We ran BKS (force field) on quartz (silicon dioxide) (P3_121, no. 152) ((0001) biaxial strain, ε = +1.2%) and found that its mean atomic volume is 13 Å³/atom. Experiment gives unstrained SiO2 (P3221) a volume of 12.56 Å³/atom (298 K, diffraction).

When Li2TaNbO6 (R-3, no. 148) is calculated with DFT (PBE), the mean atomic volume is 11 Å³/atom.

When SnSi3 (P3m1, no. 156) ((0001) biaxial strain, ε = -1.6%) is calculated with GFN1-xTB (tight binding), the mean atomic volume is 24 Å³/atom.

When spinel indium zinc sulfide is calculated with r2SCAN meta-GGA, the mean atomic volume is 22 Å³/atom. In the lab, it shows a volume of 21.21 Å³/atom (diffraction).